First-principles data

KSbS$_{3}$ [C2/c] | r2SCAN+rVV10 | density: 2.87 g/cm³ | cohesive energy: 3.15 eV/atom
NiMoF$_{6}$ [R$\bar{3}$] | DFT-r2SCAN | density: 4.43 g/cm³ | energy above competing phases: -33 meV/atom | cohesive energy: 4.48 eV/atom
BaHgS$_{2}$ [Pmc2$_{1}$] | DFT-PBE | density: 5.77 g/cm³ | energy above competing phases: -35 meV/atom | cohesive energy: 3.24 eV/atom; vs observed: density = 5.92 g/cm³ (measured density)
YAl$_{2}$Si$_{2}$ [P$\bar{3}$m1] | DFT-PBEsol | density: 3.369 g/cm³ | mean distance to the nearest neighbour: 2.581 Å | lattice constant a: 4.176 Å | lattice constant c: 6.496 Å | mean distance from the Y site to its 6 nearest neighbours: 2.934 Å; vs observed: a = 4.195, c = 6.581 Å (powder, X-ray diffraction)
calcium peroxide [Pnma] | DFT-r2SCAN | density: 3.15 g/cm³ | energy above competing phases: 30 meV/atom | cohesive energy: 4.72 eV/atom; vs observed: CaO2 (I4/mmm): density = 3.23 g/cm³
Zn(OH)$_{2}$·H$_{2}$O [Pc] | DFT-r2SCAN | density: 3.06 g/cm³ | energy above competing phases: 37 meV/atom | cohesive energy: 3.57 eV/atom
iron vanadate [P3$_{1}$21] | DFT-r2SCAN | density: 2.89 g/cm³ | cohesive energy: 5.58 eV/atom; vs observed: FeVO4 (P-1): density = 3.68 g/cm³
KNi$_{2}$Sn$_{2}$ [I4/mmm] | DFT-r2SCAN | density: 5.71 g/cm³ | energy above competing phases: 201 meV/atom | cohesive energy: 3.39 eV/atom | states at Fermi level: 0.71 per eV per atom
CuCoO$_{3}$ [R$\bar{3}$] | r2SCAN+U | density: 6.31 g/cm³ | energy above competing phases: 39 meV/atom
rhombohedral Ba$_{2}$BiSbO$_{6}$ | DFT-r2SCAN | density: 7.41 g/cm³ | energy above competing phases: -42 meV/atom | cohesive energy: 4.83 eV/atom
LiCa2ScO4 [I4/mmm] | DFT-r2SCAN | density: 3.33 g/cm³ | cohesive energy: 5.80 eV/atom
TlAlMo2O8 [P-3m1] | DFT-r2SCAN | density: 4.63 g/cm³ | energy above competing phases: -13 meV/atom | cohesive energy: 5.56 eV/atom
KCeGa$_{8}$ [Cmmm] | DFT-r2SCAN | density: 5.95 g/cm³ | energy above competing phases: -19 meV/atom | cohesive energy: 3.12 eV/atom | states at Fermi level: 0.22 per eV per atom
CsLuO$_{2}$ [P2$_{1}$/m] | r2SCAN+rVV10 | density: 7.19 g/cm³ | cohesive energy: 5.67 eV/atom; vs observed: CsLuO2 (phase not stated): density = 7.8 g/cm³
lanthanum nickel carbide [Cc] | DFT-r2SCAN | density: 6.69 g/cm³ | energy above competing phases: 15 meV/atom | cohesive energy: 6.28 eV/atom | states at Fermi level: 0.41 per eV per atom
RbSnBr2Cl [Pnma] | r2SCAN+rVV10 | density: 4.11 g/cm³ | energy above competing phases: 2 meV/atom | cohesive energy: 3.16 eV/atom
Al$_{4}$Sb$_{2}$O$_{9}$ [P$\bar{3}$] | DFT-r2SCAN | density: 4.32 g/cm³ | energy above competing phases: 18 meV/atom | cohesive energy: 5.67 eV/atom
Zn2Mn3O8 [R-3m] | DFT-r2SCAN | density: 5.23 g/cm³ | cohesive energy: 4.56 eV/atom; vs observed: Zn2Mn3O8 (ordered spinel): density = 5.06 g/cm³ (X-ray density)
BaHg(CO$_{3}$)$_{2}$ [P2$_{1}$/c] | DFT-r2SCAN | density: 4.83 g/cm³ | cohesive energy: 5.21 eV/atom
calcium cyanamide [I4/mcm] | DFT-r2SCAN | density: 2.75 g/cm³ | cohesive energy: 5.75 eV/atom; vs observed: CaCN2 (R-3m): density = 2.29 g/cm³ (given as specific gravity)
CsLaS$_{2}$ [R$\bar{3}$m] | DFT-PBEsol | density: 4.418 g/cm³ | mean distance to the nearest neighbour: 3.043 Å | lattice constant a: 4.287 Å | lattice constant c: 23.80 Å | mean distance from the Cs site to its 6 nearest neighbours: 3.497 Å; vs observed: a = 4.306, c = 24.08 Å (α-NaFeO2 type, X-ray diffraction)
LuAg$_{2}$ [I4/mmm] | DFT-r2SCAN | density: 10.78 g/cm³ | energy above competing phases: -53 meV/atom | cohesive energy: 3.67 eV/atom | states at Fermi level: 0.32 per eV per atom
lithium hydride [P4$_{2}$/mnm] | DFT-PBE | density: 0.65 g/cm³ | energy above competing phases: 37 meV/atom | cohesive energy: 2.32 eV/atom; vs observed: LiH (Fm-3m): cohesive energy = 112.5 kcal/mol (298 K); LiH (cubic, Fm-3m): density = 0.78 g/cm³ (298 K)
AlB2-type tungsten diboride | DFT-r2SCAN | density: 13.00 g/cm³ | energy above competing phases: 319 meV/atom | cohesive energy: 6.83 eV/atom | states at Fermi level: 0.43 per eV per atom; vs observed: WB2 (hexagonal): density = 12.75 g/cm³